What is the electron affinity of xenon? It is zero or negative, since the atom doesn't bind an extra electron. What is the electron affinity of calcium? It is 0.025 eV. Bismuth's electron affinity is 0.94 eV. Lanthanum has an electron affinity of 0.56 eV. Cesium's electron affinity is 0.47 eV. The electron affinity of lithium is 0.62 eV.